{"formula": "TiV2TaC4", "sg": "R3m", "xc": "PBEsol+DMFT", "coefficient of the T-linear term in the electronic heat capacity [mJ/(mol K²)]": 9.648}
{"formula": "Ni3MnS4", "sg": "P-43m", "xc": "DFT-r2SCAN", "S_vib(50 K) [J/(mol K)]": 17.6, "S_vib(100 K) [J/(mol K)]": 58.4, "S_vib(200 K) [J/(mol K)]": 142.4, "S_vib(298 K) [J/(mol K)]": 208.0, "S_vib(600 K) [J/(mol K)]": 337.6, "S_vib(1000 K) [J/(mol K)]": 437.6}
{"formula": "CrMn2Na3Se6", "sg": "C2/m, monoclinic", "xc": "DFT-r2SCAN", "ΔE_hull [meV/atom]": 6, "energy of cohesion [eV per atom]": 3.40, "electronic density of states at the Fermi level N(EF) [per eV per atom]": 0.32, "γ_band [mJ/(mol K²)]": 8.9, "theoretical density [g cm⁻³]": 4.61}
{"formula": "Tc2YBa3O9", "sg": "P6_3/mmc, hexagonal", "xc": "DFT-r2SCAN", "ΔE_hull [meV/atom]": 7, "energy of cohesion [eV per atom]": 5.95, "electronic density of states at the Fermi level N(EF) [per eV per atom]": 0.39, "γ_band [mJ/(mol K²)]": 14.0, "theoretical density [g cm⁻³]": 6.37}
{"formula": "InZnPdBa", "sg": "R3m, rhombohedral", "xc": "DFT-r2SCAN", "ΔE_hull [meV/atom]": 77, "energy of cohesion [eV per atom]": 3.03, "electronic density of states at the Fermi level N(EF) [per eV per atom]": 0.37, "γ_band [mJ/(mol K²)]": 3.48, "theoretical density [g cm⁻³]": 6.55}
{"formula": "O3-RhNaO2", "sg": "R-3m, rhombohedral", "xc": "DFT-r2SCAN", "S_vib(50 K) [J/(mol K)]": 2.4, "S_vib(100 K) [J/(mol K)]": 12.8, "S_vib(200 K) [J/(mol K)]": 42.4, "S_vib(298 K) [J/(mol K)]": 70.0, "S_vib(600 K) [J/(mol K)]": 130.8, "S_vib(1000 K) [J/(mol K)]": 179.6}
{"formula": "Y3ReO7", "sg": "C2221", "xc": "DFT-r2SCAN", "S_vib(50 K) [J/(mol K)]": 14, "S_vib(100 K) [J/(mol K)]": 55, "S_vib(200 K) [J/(mol K)]": 146, "S_vib(298 K) [J/(mol K)]": 224, "S_vib(600 K) [J/(mol K)]": 392, "S_vib(1000 K) [J/(mol K)]": 526}
{"formula": "Nb4Sr5O15", "sg": "P-3c1, trigonal", "xc": "DFT-r2SCAN", "S_vib(50 K) [J/(mol K)]": 41, "S_vib(100 K) [J/(mol K)]": 149, "S_vib(200 K) [J/(mol K)]": 365, "S_vib(298 K) [J/(mol K)]": 540, "S_vib(600 K) [J/(mol K)]": 907, "S_vib(1000 K) [J/(mol K)]": 1200, "experiment": "standard entropy 524.4 J/(mol K) (298 K, literature standard entropy)"}
{"formula": "AlMg6Ca", "sg": "Amm2, orthorhombic", "xc": "DFT-r2SCAN", "ΔE_hull [meV/atom]": 106, "energy of cohesion [eV per atom]": 1.98, "electronic density of states at the Fermi level N(EF) [per eV per atom]": 0.44, "γ_band [mJ/(mol K²)]": 8.24, "theoretical density [g cm⁻³]": 1.87}
{"formula": "SnAu6Mn", "sg": "P4/mmm, tetragonal", "xc": "DFT-r2SCAN", "ΔE_hull [meV/atom]": 77, "energy of cohesion [eV per atom]": 3.46, "electronic density of states at the Fermi level N(EF) [per eV per atom]": 0.36, "γ_band [mJ/(mol K²)]": 6.88, "theoretical density [g cm⁻³]": 15.57, "ΔEf with SOC [eV per atom]": -0.079}
{"formula": "Ru3MoNb4", "sg": "Pmmm, orthorhombic", "xc": "DFT-r2SCAN", "ΔE_hull [meV/atom]": 37, "energy of cohesion [eV per atom]": 6.54, "electronic density of states at the Fermi level N(EF) [per eV per atom]": 0.88, "γ_band [mJ/(mol K²)]": 16.64, "theoretical density [g cm⁻³]": 10.01}
{"formula": "In2RhCo3Ti2", "sg": "P-4m2, tetragonal", "xc": "r2SCAN+DMFT at 600 K with a fixed double counting", "relative DMFT spectral weight of the magnetic ions at the poorer gap edge (taken as 0 for no gap or a gap set by a wide band) [%]": 0.00, "electronic heat capacity coefficient by DMFT [mJ/(mol K²)]": 42.4}
{"formula": "Mo2P3", "sg": "P-6m2, hexagonal", "xc": "PBEsol+DMFT", "coefficient of the T-linear term in the electronic heat capacity [mJ/(mol K²)]": 2.845}
{"formula": "Co2CuRu2", "sg": "Cm, monoclinic", "xc": "PBEsol+DMFT", "coefficient of the T-linear term in the electronic heat capacity [mJ/(mol K²)]": 27.525}
{"formula": "Cr3Ti5C2N2", "sg": "C2, monoclinic", "xc": "PBEsol+DMFT", "coefficient of the T-linear term in the electronic heat capacity [mJ/(mol K²)]": 52.13}
{"formula": "FeYGe2", "sg": "R-3m, rhombohedral", "case": "(11-20) surface, 6.0 Å film", "xc": "PBEsol+DMFT", "remark": "not the ground state", "coefficient of the T-linear term in the electronic heat capacity [mJ/(mol K²)]": 37.076}